First-principles data

| Compound | Space group | System | Functional | Remark | Result | experiment |
|---|---|---|---|---|---|---|
| GaN/In₀.₂₅Al₀.₁₈₇₅Ga₀.₅₆₂₅N heterostructure, pseudomorphic on GaN(0001) | - | - | HSE06+SOC | - | electron barrier from the first layer into the second -0.459 eV; calculated first layer's gap 3.223 eV; calculated second layer's gap 2.684 eV | - |
| trigonal InCoNaF₆ | P-31c, no. 163 | - | r2SCAN+U | - | shear modulus 21.8 GPa; Young's modulus 56.3 GPa; Poisson ratio 0.29; density 4.23 g/cm³; hydrostatic bulk modulus 37.6 GPa; universal anisotropy index 0.90 | - |
| triclinic C₂₄H₂₀Mn₃N₁₀O₁₀ | P-1, no. 2 | - | r2SCAN+rVV10 shifted to the HSE06 gap | - | refractive index at long wavelengths 1.79; electronic permittivity 3.20; refractive index at 589 nm 1.84; birefringence at long wavelengths 0.420; birefringence at 589 nm 0.466; Abbe number 16 | - |
| zinc-blende gallium monoarsenide(110) slab | - | - | band alignment in G0W0 (on r2SCAN's bands) | - | surface ionisation energy by G0W0 5.75 eV; surface electron affinity by G0W0 at the most stable face 4.47 eV | surface ionisation energy = 5.47 eV ((110) face), surface electron affinity = 4.07 eV (single crystal, (110) face, photoelectric threshold minus gap) |
| cubic Sc₃GeN | Pm-3m, no. 221 | under 3 GPa pressure | HSE12 | - | calculated band gap 0.00 eV | - |
| Ruddlesden-Popper Zn₂K₃F₇ | - | potassium monovacancy (V_K), 4e (0, 0, 0.18) | r2SCAN with HSE06 band edges | further charges may be stable | transition level above valence band (0/-1) 1.50 eV; transition level below conduction band (0/-1) 5.12 eV | - |
| trigonal AlGaAg₂O₄ | P-3m1, no. 164 | calculated at 600 K | r²SCAN | - | lattice thermal conductivity within one 100 nm grain (a) 10 W/(m K); lattice thermal conductivity within one 100 nm grain (b) 10 W/(m K); lattice thermal conductivity within one 100 nm grain (c) 7.3 W/(m K) | - |
| rhombohedral Ag₃F₄(10-11) slab | R-3m, no. 166 | - | r2SCAN+rVV10 | perhaps lowered by a distortion | surface energy 0.51 J/m2 | - |
| monoclinic ZnRu₂La₂ | C2/c, no. 15 | - | r²SCAN | - | interband ε2 (3 eV) 18; interband ε2 (5 eV) 8.3 | - |
| monoclinic Pb₂NbO₈Se₂Cl(10-2) slab | P2₁, no. 4 | outermost layer O (out of OSe), subsurface Se (out of OSe) and O | r²SCAN | - | tensile surface stress averaged over directions 0.4 N/m | - |
| tetragonal AuTaTi | P4/nmm, no. 129 | - | r²SCAN | - | volume 17.2 Å³/atom | - |
| triclinic AlInZnTe₃Se | P1, no. 1 | - | r2SCAN+SOC | - | undoped conductivity over relaxation time (900 K) 0.00070 ×10¹⁸ per Ω m s | - |
| hexagonal CoTiSi | P-62m, no. 189 | - | r²SCAN | - | field gradient Vzz (Ti) 1.31 ×10²¹ V/m²; field gradient's asymmetry (Ti) 0.63; quadrupole coupling size (Ti) 7.84 MHz; highest NQR line (Ti) 1.61 MHz; field gradient Vzz (Si) 1.43 ×10²¹ V/m²; field gradient's asymmetry (Si) 0.88 | - |
| tetragonal AlScY₂O | P4/mmm, no. 123 | - | r²SCAN | - | elastic constant (C11) 175 GPa; elastic constant (C12) 31.4 GPa; elastic constant (C13) 64.0 GPa; elastic constant (C33) 178 GPa; elastic constant (C44) 66.7 GPa; elastic constant (C66) 45.9 GPa | - |
| monoclinic CoAsO₄ | P2/m, no. 10 | - | GGA-PBEsol | - | hole mass (harmonic mean over directions) 4.147 m_e | - |
| monoclinic Al₆Ga₂Sc | C2/m, no. 12 | - | r²SCAN | - | quadrupole coupling size (Ga) 22.5 MHz; highest NQR line (Ga) 11.3 MHz | - |
| hexagonal BeS (beryllium monosulfide) | P6₃mc, no. 186 | - | r²SCAN | - | mean on site force constant (Be) 148 N/m; mean on site force constant (S) 199 N/m | - |
| hexagonal Bi₅MnCe₃ | P6₃/mcm, no. 193 | - | r2SCAN+rVV10 | - | resistivity times mean free path along worst axis 44.6 ×10⁻¹⁶ Ω m²; spin polarisation of current -52 % | - |
| GaP(001) with a Sc₃Si₅ overlayer | - | - | r²SCAN | - | interface energy 0.10 J/m² | - |
| trigonal RhCaTeO₆ | P-31c, no. 163 | - | r²SCAN | - | volume 13.0 Å³/atom | - |
| hexagonal AlPtHf | P-62m, no. 189 | - | r²SCAN | - | interband ε2 (3 eV) 15; interband ε2 (5 eV) 9.3 | - |
| PbVO3Cl | Pnma | (100) surface, ending in Pb over O, from the bulk band edges | HSE | - | surface electron affinity 3.71 eV | - |
| monoclinic GaPt₆Ni₂ | C2/m, no. 12 | - | r²SCAN | - | magnetisation 0.24 T; spin polarisation at Fermi level -26 % | - |
| monoclinic CuAgCl₄ | C2/c, no. 15 | - | r2SCAN+rVV10 | - | calculated least direct gap 0.57 eV | - |